Simulation summary

According to DFT (PBEsol), A15 V₃Sb in Pm3̄n (remark: without LO-TO splitting) has a highest Γ-point phonon frequency of 279 1/cm. At the r2SCAN+rVV10 level, Ta₃TeSe₅ in P3m1 shows a plasma frequency maximized over polarization directions of 4.95 eV and a mean plasma frequency ωp,∥ parallel to the layers of 4.95 eV. At the DD-r2SCANH with spin-orbit coupling level, HgSb₂O₆ in P3̄1m shows a difference between the lowest direct and fundamental band gaps (E_dir − Eg) in DD-r2SCANH of 0.80 eV. At the PBE+D3(BJ) level, an ultrathin sheet of MoPI in P6₃mc (1L nanosheet) shows a cleaving energy of 1.21 J m⁻². At the DFT (r2SCAN) level, CuMnWS₄ in P4̄2c shows a magnetic moment per atom of 0.00 μ_B/atom. At the DFT-LDA level, fluorite-type LaH₂ in Fm3̄m (-0.5% isotropic strain within the (001) plane) shows a near-Fermi-level density of states (DOS, window half-width ≈ 0.2 eV) of 0.321 states/eV per atom and an average electron speed at the Fermi level of 5.032 10⁵ m/s. At the r2SCAN+rVV10 level, Sr(ClO₂)₂ in C2/m shows a formation enthalpy of -0.98 eV/atom. At the DFT (r2SCAN) level, LuVOs₂ in Pm3̄m shows a bulk elastic modulus of 213 GPa. According to DFT (r2SCAN), Ta₃Ni₅Si in P6₃/mcm has a density of 12.51 g/cm^3, a formation energy with respect to competing phases of 51 meV/atom, a cohesive energy per atom of 6.17 eV/atom and a density of states at the Fermi energy of 0.76 per eV per atom. According to DFT (PBEsol), C15 Laves phase BaRh₂ has a density of 9.748 g/cm^3, a unit-cell parameter a of 7.762 Å and a mean distance d_avg of the 16 nearest atoms from the Ba site of 3.254 Å. In experiments on BaRh2 (Fd-3m), a = 7.852 Å (C15). According to DFT (PBEsol), V in Im-3m (+1% uniaxial strain along [001]) has a ρab (phonon-limited, 300 K) of 24.01 uOhm cm, a phonon-limited electrical resistivity ρc at 300 K of 24.33 uOhm cm and an electron mean free path at 300 K of 1.604 nm. In experiments on unstrained V (bcc, Im-3m), the resistivity is 20 μΩ cm (300 K) and the resistivity is 20 μΩ cm (298 K). According to a learned potential, harmonic, on a structure that the potential relaxed and DFT didn't, RbNaSiO₃ in Pc has a MLIP-predicted lowest ω_opt(Γ) (< 0 if imaginary) of 40 1/cm, an ω_max(Γ) (MLIP, no LO-TO splitting) of 1109 1/cm, a lowest cell-doubling zone-boundary phonon frequency (MLIP, imaginary modes shown as negative) of 28 1/cm, a largest imaginary phonon frequency from a machine-learning potential (given as negative, 0 if none) of 0 1/cm, an upper limit of the phonon spectrum predicted by an ML potential of 1114 1/cm and a mean phonon frequency ⟨ω⟩ (MLIP) of 381 1/cm. According to r2SCAN, from the elastic constants, Ti₃SbH₃ in Pm3̄n has a longitudinal elastic wave velocity of the polycrystalline aggregate of 6.47 km s⁻¹, a transverse elastic wave velocity vt of the polycrystalline material of 3.80 km s⁻¹ and a ΘD (elastic) of 562 K. At the DFT (r2SCAN) level, LaMn₂B₂ in I4/mmm shows a formation energy with respect to competing phases of 96 meV/atom. At the PBEsol+DMFT at 600 K level, CoB₂O₄ in I4̄ (double counting: following, kelvin: 600) shows a DMFT magnetic-ion character of the band-edge states (lesser of the two edge values, 0 if there is no gap or a broad band defines it) of 81 % and a mean persistent Co moment (DMFT) of 2.9 Bohr magnetons. According to DFT (r2SCAN), Li₅Zn₆Sc₃S₁₃ in P3m1 has a formation energy with respect to competing phases of 20 meV/atom. At the G0W0 with the Bethe-Salpeter equation (from r2SCAN) level, RbBiF₆ in Fm3̄m shows a calculated Eg^opt (G0W0+BSE) of 4.44 eV, a lowest direct exciton energy (G0W0+BSE) of 4.44 eV and a calculated exciton binding energy included in the optical gap of 4.10 eV. According to hybrid DFT (HSE06), V₇O₁₅ in P1 has a formation enthalpy of -2.52 eV/atom. According to r2SCAN+U, FeF₃ in R3 has a calculated min. direct gap of 3.97 eV. At the scattering in proportion to the density of states in PBEsol with spin-orbit coupling level, zincblende HgSe in F4̄3m (temperature: 300, doping: 20) shows a thermopower at 300 K for electron doping of 10²⁰ cm⁻³ in the DOS scattering model of -12 μV/K and a Seebeck coefficient at 300 K and a hole concentration of 10²⁰ cm⁻³ (scattering rate proportional to the DOS) of 46 μV/K. According to PET-OMAD-S (machine-learned potential), ZnO in F4̄3m (under 1.5 GPa pressure) (remark: without LO-TO splitting) has a highest Γ-point phonon frequency of 388 1/cm. As measured, ZnO (P63mc) has a highest zone-centre phonon of 552 cm⁻¹ (the silent B1 mode, at 10 K, by inelastic neutron scattering, on a single crystal). According to DFT (r2SCAN), AgCuF₃ in Imma has a magnetic moment per atom of 0.20 μ_B/atom. According to DFT (r2SCAN), KPt₂Cd₄ in P4/mmm has a bulk elastic modulus of 37 GPa. At the DD-r2SCANH level, Ca₄OCl₆ in P6₃mc shows a calculated VBM–CBM gap of 8.57 eV.